InGa2Al2As5 (Imm2) by DFT (r2SCAN) → lattice parameter along the a axis 4.069 Å, b-axis length 20.38 Å, c-axis length 5.746 Å, mass density 4.758 g/cc, average nearest-neighbor distance 2.470 Å
Tl3Pm2HoSe6 (C2/m) by r²SCAN+rVV10 shifted to the HSE06 gap → long-wavelength limit of the optical refractive index n∞ 2.74, electronic part of the relative permittivity (εel) 7.53, real part of the complex refractive index at 589 nm 3.02, optical anisotropy Δn in the long-wavelength limit 0.065, birefringence at a wavelength of 589 nm 0.084, threshold energy for direct absorption of 1 per micrometer 2.69 eV
LaGeAl3 (I4mm) by DFT-PBEsol → wavenumber of the lowest-lying optical phonon at the Brillouin zone centre (negative if imaginary) 107.5 cm⁻¹, phonon-limited basal-plane resistivity at 300 K 25.96 micro-ohm cm, ρc (phonon-limited, 300 K) 16.51 micro-ohm cm, electron-phonon coupling constant λ 0.422, electron mean free path (EMFP) at 300 K 8.322 nm
calcium ferrite-type MgAl2O4 by DD-r²SCANH → theoretical VBM–CBM gap 9.2 eV
(0001) RaPt2 surface (P6/mmm) by r²SCAN+rVV10 → surface energy γ 1.1 J/m2
cubic Sr2MgWO6 by DFT (r2SCAN) → elastic tensor component C11 264 GPa, elastic tensor component C12 86.4 GPa, elastic tensor component C44 96.7 GPa
K3AgU2S6 (C2/m) by r²SCAN+rVV10 → average K Bader charge 0.80 e, average Ag Bader charge 0.49 e, average U Bader charge 2.10 e, average S Bader charge -1.18 e
AlB2N3 (P63/m) by rVV10 → volume per atom 11 A^3/atom
SrBi2O6 (P-31m) by AM05 → volume per atom 16 A^3/atom [experimental value: volume = 15.77 Å³/atom (diffraction)]
beta-CoB4O7, at T = 600 K by r²SCAN+U → frequency below which phonons contribute 50% of κL 115 cm⁻¹, frequency below which phonons contribute 90% of κL 554 cm⁻¹
ScAl2Si2 (P-3m1) by DFT (r2SCAN) → shear modulus of elasticity 46.9 GPa, elastic modulus (E) 119 GPa, Poisson ratio (ν) 0.27, mass density 2.79 g/cc, B 86.7 GPa, universal anisotropy index A^U 0.44
C14H18I2N2P2 (P2_1) by r²SCAN+rVV10 → electron DOS mass mde 8.6 m₀, CB effective density of states at 300 K 6.3e+20 cm⁻³, energy separation to the next conduction band 0.02 eV, effective hole mass 2.5 m₀, density-of-states mass md* for holes 4.8 m₀, valence band effective density of states Nv at 300 K 2.6e+20 cm⁻³
CdHgZn3S5 (R3m) by TPSSh → theoretical lowest direct band-gap energy E_dir 1.654 eV
KMnVTe3 (P2_1/m) by r²SCAN+rVV10 → Vzz at the K nucleus -0.33 ×10²¹ V/m², potassium electric field gradient (EFG) asymmetry parameter 0.04, K NQCC (absolute value) 0.481 MHz, highest NQR transition frequency for K 0.241 MHz, Vzz at the Mn nucleus -1.96 ×10²¹ V/m², manganese electric field gradient (EFG) asymmetry parameter 0.14
Fe8Ir (R-3) by DFT (r2SCAN) → theoretical VBM–CBM gap 0.0 eV
La3Cu2In3 (C2/m) by DFT (r2SCAN) → formation energy -0.5 eV per atom
BaTi3(BO3)4 (C2) by r²SCAN+U → Ba RMS displacement per axis at 0 K 0.037 Å, Ti RMS displacement per axis at 0 K 0.040 Å, B RMS displacement per axis at 0 K 0.052 Å, O RMS displacement per axis at 0 K 0.058 Å
Li2IrPtCd2In2 (P-4m2) by DFT (r2SCAN) → Ir–In nearest-neighbor distance 2.79 Å, Li–In nearest-neighbor distance 2.79 Å, Li–Cd nearest-neighbor distance 2.80 Å, Pt–Cd nearest-neighbor distance 2.81 Å
KNaSO4 (P-3m1), holes by r²SCAN + spin-orbit coupling (remark: The holes are so heavy that they may hop rather than move in bands, which the calculation assumes) → thermopower S with 1e+18 carriers/cm³ at 300 K 812 uV/K, thermopower S with 1e+19 carriers/cm³ at 300 K 614 uV/K, thermopower S with 1e+20 carriers/cm³ at 300 K 415 uV/K, thermopower S with 1e+21 carriers/cm³ at 300 K 217 uV/K
Pd8AlP2 (C2/m) by DFT (r2SCAN) → formation energy -0.6 eV per atom
Sr5MnFe4O10 (Cmmm) by hybrid DFT (HSE06) → theoretical VBM–CBM gap 0.0 eV
Pt3S2 (R-3m) by vdW-DF-cx → volume per atom 20 A^3/atom
C13H7Cl2FO2 (P2_1) by r²SCAN+rVV10 → Vzz at the F nucleus 27.9 ×10²¹ V/m², fluorine electric field gradient (EFG) asymmetry parameter 0.25
PtSi (I4/mcm) by DFT (r2SCAN) → formation energy -0.6 eV per atom [experimental value: PtSi (Pnma): formation enthalpy = -120 kJ/mol, or -0.62 eV/atom (298.15 K)]